First-principles data

formula, symmetry, functional, remark, result, expt.
tetragonal IrSi2, I4/mcm, DFT (PBEsol), -, elastic stiffness coefficient c33 437.9 GPa; elastic stiffness coefficient c44 49.86 GPa; ν_VRH 0.330; longitudinal sound velocity v_l (polycrystalline) 5.802 km s⁻¹; aggregate shear-wave velocity V_S 2.925 km s⁻¹; Debye temperature from elastic constants 403.5 K, -
B1 ytterbium arsenide, -, revPBE+D3, -, elastic stiffness coefficient c33 179 GPa; elastic stiffness coefficient c44 16.4 GPa; elastic stiffness coefficient c66 16.4 GPa, "C44 47 GPa (NaCl structure, single crystal, Brillouin scattering)"
Pb4SSe3, R-3m, DFT (PBEsol), -, elastic stiffness coefficient c33 79.30 GPa; elastic stiffness coefficient c44 48.98 GPa; ν_VRH 0.265; longitudinal sound velocity v_l (polycrystalline) 3.428 km s⁻¹; aggregate shear-wave velocity V_S 1.938 km s⁻¹; Debye temperature from elastic constants 212.1 K, -
Sb2ScAlO6, R3m, DFT-LDA, -, elastic stiffness coefficient c33 177.1 GPa; elastic stiffness coefficient c44 24.52 GPa; highest Gamma-point phonon wavenumber of the calculated cell 765.8 cm⁻¹; ΔE_mix vs. R3m SbAlO3 and R3m SbScO3 8.101 meV per atom; ν_VRH 0.320; longitudinal sound velocity v_l (polycrystalline) 5.559 km s⁻¹, -
Ti3GeC2, P63/mmc, RPBE, -, elastic stiffness coefficient c33 308 GPa; elastic stiffness coefficient c44 122 GPa; elastic stiffness coefficient c66 126 GPa, -
tetragonal NbNi2Si2, I4/mmm, DFT (PBEsol), -, elastic stiffness coefficient c33 333.1 GPa; elastic stiffness coefficient c44 91.03 GPa; ν_VRH 0.317; longitudinal sound velocity v_l (polycrystalline) 6.824 km s⁻¹; aggregate shear-wave velocity V_S 3.532 km s⁻¹; Debye temperature from elastic constants 505.0 K, -
tetragonal AgCu2PS4, I-42m, N12, -, elastic stiffness coefficient c33 91.99 GPa; elastic stiffness coefficient c44 36.90 GPa; ν_VRH 0.336; longitudinal sound velocity v_l (polycrystalline) 5.014 km s⁻¹; aggregate shear-wave velocity V_S 2.493 km s⁻¹; Debye temperature from elastic constants 317.4 K, -
matlockite-type SrClF, P4/nmm, vdW-DF2, -, elastic stiffness coefficient c33 71.7 GPa; elastic stiffness coefficient c44 25.6 GPa; elastic stiffness coefficient c66 27.7 GPa, "C33 76.8 GPa (ultrasonic and Brillouin scattering), C44 28.7 GPa (ultrasonic and Brillouin scattering), C66 31.5 GPa (ultrasonic and Brillouin scattering)"
tetragonal YTiO, P4/nmm, rVV10, -, elastic stiffness coefficient c33 229.4 GPa; elastic stiffness coefficient c44 82.17 GPa; ν_VRH 0.275; longitudinal sound velocity v_l (polycrystalline) 6.392 km s⁻¹; aggregate shear-wave velocity V_S 3.560 km s⁻¹; Debye temperature from elastic constants 471.2 K, -
tetragonal Ti6Ga2C, P4/mmm, DFT (PBEsol), -, elastic stiffness coefficient c33 201.0 GPa; elastic stiffness coefficient c44 86.68 GPa; ν_VRH 0.259; longitudinal sound velocity v_l (polycrystalline) 6.763 km s⁻¹; aggregate shear-wave velocity V_S 3.859 km s⁻¹; Debye temperature from elastic constants 520.8 K, -
TaAgGa2, P4/mmm, DFT (PBEsol), -, elastic stiffness coefficient c33 214.1 GPa; elastic stiffness coefficient c44 60.34 GPa; ν_VRH 0.329; longitudinal sound velocity v_l (polycrystalline) 4.477 km s⁻¹; aggregate shear-wave velocity V_S 2.259 km s⁻¹; Debye temperature from elastic constants 300.5 K, -
body-centered cubic molybdenum, -, HSEsol, -, elastic stiffness coefficient c33 564 GPa; elastic stiffness coefficient c44 122 GPa; elastic stiffness coefficient c66 122 GPa, "C44 110 GPa (single crystal, 293 K, ultrasonic)"
TiNiSi, P-62m, DFT (PBEsol), -, elastic stiffness coefficient c33 298.2 GPa; elastic stiffness coefficient c44 138.1 GPa; ν_VRH 0.263; longitudinal sound velocity v_l (polycrystalline) 7.514 km s⁻¹; aggregate shear-wave velocity V_S 4.262 km s⁻¹; Debye temperature from elastic constants 603.3 K, -
wurtzite indium nitride, -, PBE+D3, -, elastic stiffness coefficient c33 212 GPa; elastic stiffness coefficient c44 46.5 GPa; elastic stiffness coefficient c66 52.7 GPa, "InN (P63mc): C33 265 GPa (film, grazing-incidence inelastic x-ray scattering), C44 55 GPa (film, grazing-incidence inelastic x-ray scattering), C66 58 GPa (film, grazing-incidence inelastic x-ray scattering)"
NaCl-type lithium iodide, -, optB86b-vdW, -, elastic stiffness coefficient c33 40.7 GPa; elastic stiffness coefficient c44 15.5 GPa; elastic stiffness coefficient c66 15.5 GPa, "C44 13.5 GPa (single crystal, 298 K)"
tetragonal ZrRu2Si2, I4/mmm, DFT (PBEsol), -, elastic stiffness coefficient c33 314.0 GPa; elastic stiffness coefficient c44 73.69 GPa; ν_VRH 0.318; longitudinal sound velocity v_l (polycrystalline) 6.452 km s⁻¹; aggregate shear-wave velocity V_S 3.333 km s⁻¹; Debye temperature from elastic constants 447.4 K, -
Sn3Pb3Si2, P3m1, DFT-LDA, -, elastic stiffness coefficient c33 99.70 GPa; elastic stiffness coefficient c44 21.30 GPa; ν_VRH 0.281; longitudinal sound velocity v_l (polycrystalline) 3.382 km s⁻¹; aggregate shear-wave velocity V_S 1.865 km s⁻¹; Debye temperature from elastic constants 197.8 K, -
Be4B, P4/nmm, BEEF-vdW, -, elastic stiffness coefficient c33 300 GPa; elastic stiffness coefficient c44 183 GPa; elastic stiffness coefficient c66 108 GPa, -
tetragonal ordered Cs0.25K0.25Rb0.5AgTe, I4mm, DFT (PBEsol), -, elastic stiffness coefficient c33 28.44 GPa; elastic stiffness coefficient c44 7.22 GPa; ν_VRH 0.290; longitudinal sound velocity v_l (polycrystalline) 2.523 km s⁻¹; aggregate shear-wave velocity V_S 1.371 km s⁻¹; Debye temperature from elastic constants 144.1 K, -
trigonal MgYAlSn2, P3m1, HSE03, -, elastic stiffness coefficient c33 95.22 GPa; elastic stiffness coefficient c44 33.70 GPa; ν_VRH 0.264; longitudinal sound velocity v_l (polycrystalline) 4.529 km s⁻¹; aggregate shear-wave velocity V_S 2.563 km s⁻¹; Debye temperature from elastic constants 285.8 K, -
LaRhSi, P4/nmm, r2SCAN meta-GGA, doubtful: it relaxed to a cell whose proportions differ from the given one's by over 8%, elastic stiffness coefficient c33 29.95 GPa; elastic stiffness coefficient c44 32.14 GPa; ν_VRH 0.204; longitudinal sound velocity v_l (polycrystalline) 3.804 km s⁻¹; aggregate shear-wave velocity V_S 2.318 km s⁻¹; Debye temperature from elastic constants 271.8 K, -
manganese metasilicate clinopyroxene, -, vdW-DF-cx, -, elastic stiffness coefficient c33 232 GPa; elastic stiffness coefficient c44 53.0 GPa; elastic stiffness coefficient c66 41.3 GPa, -
trigonal Ca2GeTe3, P-3m1, DFT (PBEsol), -, elastic stiffness coefficient c33 72.95 GPa; elastic stiffness coefficient c44 39.48 GPa; ν_VRH 0.241; longitudinal sound velocity v_l (polycrystalline) 4.045 km s⁻¹; aggregate shear-wave velocity V_S 2.362 km s⁻¹; Debye temperature from elastic constants 252.3 K, -
β-dimolybdenum nitride, -, r2SCAN meta-GGA, -, elastic stiffness coefficient c33 420 GPa; elastic stiffness coefficient c44 45.3 GPa; elastic stiffness coefficient c66 162 GPa, -
tetragonal BaCaCu, P4/nmm, DFT (PBEsol), -, elastic stiffness coefficient c33 28.18 GPa; elastic stiffness coefficient c44 7.99 GPa; ħω_p (directional average) 3.564 eV; intraband plasma frequency ω_p (E ∥ ab) 3.659 eV; Drude plasma energy ħω_p along the c axis 3.364 eV; (ρλ)_avg over directions 16.26 10⁻¹⁶ Ω m², -
tetragonal Ta8Ag, I4/mmm, DFT (PBEsol), -, elastic stiffness coefficient c33 271.0 GPa; elastic stiffness coefficient c44 86.85 GPa; ν_VRH 0.354; longitudinal sound velocity v_l (polycrystalline) 4.198 km s⁻¹; aggregate shear-wave velocity V_S 1.993 km s⁻¹; Debye temperature from elastic constants 256.8 K, -